Computed values

## Co4MoHf (space group F-43m)
r2SCAN results
Curie temp.: 1090 K
MFA critical temperature Tc: 1440 K
Weiss temperature: 1440 K
magnon bandwidth W: 576 meV

## Ba3Ir4Si16 (space group I4/mmm)
r2SCAN results
plasma frequency: 3.30 eV
rms Fermi velocity ⟨v_F²⟩^(1/2): 3.91 ×10⁵ m/s
ρ0 × λ: 19.2 ×10⁻¹⁶ Ω m²
smallest intraband plasma frequency: 2.94 eV
largest principal value of ωp: 3.47 eV
ρ × λ (best axis): 18.0 ×10⁻¹⁶ Ω m²

## AlRu2Nb (space group P4/mmm), P4/mmm chemical order, 67% hetero-pairs
r2SCAN results
volume per atom: 14.5 Å3/atom
experiment: AlRu2Nb (Fm-3m): volume = 14.43 Å³/atom (diffraction)

## C6H22N2O6P2 (space group P21/c)
r²SCAN+rVV10 shifted to the HSE06 gap results
index of refraction at 589 nm almost perpendicular to the ab-plane: 1.57
b-axis refractive index at 589 nm: 1.58
principal refractive index at 589 nm (4° from a): 1.59